First-principles data

compound & symmetry & experimental value & method & result \\
\hline
Gd3Ga5O12 & Ia-3d & a = 12.376 Å (garnet, flux grown) & revPBE & unit-cell parameter a 12.596 Å \\
Ti6O & P-31m & a = 5.13, c = 4.74 Å (diffraction) & r²SCAN & unit-cell parameter a 5.103 Å; length of lattice vector c 4.726 Å; volumetric mass density 4.723 g cm⁻³; ⟨d$_{NN}$⟩ 2.088 Å; distance from oxygen to the closest atom in its first coordination shell 2.088 Å; maximum first-shell O–neighbour separation r$_{max}$ 2.088 Å \\